First-principles data

Within G₀W₀@HSE06, YGG garnet (r²SCAN-relaxed geometry) is found to have a calculated minimum vertical gap between the valence and conduction bands of 6.51 eV. As measured, it has an optical gap of 5.5 eV (295 K, absorption onset). Within r2SCAN+rVV10, a randomly mixed alloy of WₓTe₁₋ₓS₂ (x = 0.949) in R3m, rhombohedral (remark: The semilocal gap was 0.05 eV narrower at other k-points than at the end members' valleys, so the gap is too wide by about that) is found to have an E_f of -0.81 eV per atom. Rb2Mn2USe6 in C2/m was studied in r2SCAN+rVV10, where its transport spin polarisation equals 100 %. Within r²SCAN, monoclinic FeSbSe in P2₁/c, monoclinic is found to have a Fe-projected mean phonon frequency of 261 cm⁻¹, a Sb-projected mean phonon frequency of 145 cm⁻¹ and a Se-projected mean phonon frequency of 197 cm⁻¹. cubic Ba₄SrNb₃O₁₂ in Im3̄m, cubic was studied in r²SCAN, where its mean Bader basin volume V_Bader of Ba equals 23.0 Å³, its mean Bader basin volume V_Bader of Sr equals 13.9 Å³, its mean Bader basin volume V_Bader of Nb equals 9.4 Å³ and its mean Bader basin volume V_Bader of O equals 13.8 Å³. Within HSE06, AuAgCl6 in R-3 (-1.5% biaxial strain in the (0001) plane, other dimensions held) is found to have a calculated electronic band gap of 1.53 eV. Within r2SCAN+rVV10, triclinic Ir₃BSb in P1, triclinic is found to have a mass density of 15.24 g/cc, a decomposition energy ΔE_d (compound minus competing phases) of 102 meV/atom, a cohesive energy of the solid of 6.52 eV per atom and a total density of states (TDOS) at E_F of 0.43 per eV per atom. Hf on Al's site next to Hf on Al's site in α-Al2O3 in R-3c was studied in HSE06 (remark: some electrons of Hf_Al–Hf_Al(-3) may be the host's own), where its total magnetic moment in charge state -3 equals 1 μB.